DFT results

With r²SCAN, we obtain for Pt5Rh3 (No. 123) a d(log moment)/d(log volume) of 4.67 and a modulus of hydrostatic compression of 253 GPa.
Calculations on MnAu2 (Pnma) with r²SCAN yield an atomic volume of 16.8 Å3/atom.
Calculations on Mo2ScC3 (No. 194) (spin-orbit: if heavy) with linear response in r2SCAN yield an electron-phonon coupling constant λ of 0.65.
With LDA (VWN), we obtain for CaAl2S4 (P-42m) a computed band gap of 2.25 eV. Experimentally, CaAl2S4 (Fddd) has a band gap of 4.63 eV (single crystal, 300 K, optical energy gap).
With r²SCAN, we obtain for ZrNb3(PO4)6 (R3) an energy above the convex hull of 0.0 meV per atom, a cohesive energy of the solid of 6.04 eV per atom and a density of 3.14 g/cm^3.
Calculations on NaIBr2 (No. 166) with PBEsol yield a heat of formation of -0.98 eV per atom.
With r2SCANh, we obtain for ordered CaSiAs1.5P0.5 (No. 5) a magnetic moment per atom of 0.00 μ_B/atom.
With BEEF-vdW, we obtain for InAuTi4C2 (No. 187) an atomic volume of 14.7 Å3/atom.
Calculations on CrLi2NaCl6 (No. 15) with HSE06 yield a max. abs. magnetic moment per Cr atom (within atomic spheres) of 2.77 Bohr magnetons.
With r²SCAN, we obtain for GaBaLiN2 (No. 12) a 2p-projected electron count per N site in the occupied bands of 4.5 and a VBM-referenced center of mass of the occupied N 2p partial DOS of -1.76 eV.
With r2SCAN+rVV10 shifted to the HSE06 gap, we obtain for niobium(IV) oxychloride (No. 5) a computed energy difference ΔE (absorption onset minus band gap) of 0.20 eV, a direct absorption edge (α = 10 μm⁻¹) of 3.39 eV, an α_dir(589 nm) of 1.3 per μm and a limiting efficiency of a 0.5-micrometre-thick solar cell based on the direct absorption spectrum of 13.3 %.
With r²SCAN, we obtain for Ru5Sc2Si3 (No. 36) a ⟨V_Bader⟩(Sc) of 10.0 Å3, a ⟨V_Bader⟩(Ru) of 18.1 Å3 and a ⟨V_Bader⟩(Si) of 12.0 Å3.
Calculations on Cs2NaCoCl6 (Immm) with r2SCAN+U+rVV10 yield an atomic volume of 26.7 Å3/atom.
With r²SCAN, we obtain for ScPd2Zn (P4/mmm) (remark: metallic, and in good metals electrons carry most of the heat) an electronic thermal conductivity κe at 300 K estimated using the Wiedemann-Franz law of 41 W m-1 K-1, a Pugh ratio (K/G) of 2.94, a longitudinal speed of sound of 4.83 km/s, a transverse acoustic velocity of 2.33 km/s, a Debye velocity of 2.62 km/s, a θ_Debye of 311 K and a minimum phonon thermal conductivity of 0.84 W m-1 K-1.
With PBEsol, we obtain for the (100) surface of ZrAuCu (I4mm) (3.4 Å film) a γ_surf of 1.89 J/m^2.
With r²SCAN, we obtain for Ca3Y2Sb4 (Pnma) a computed direct band gap of 0.40 eV.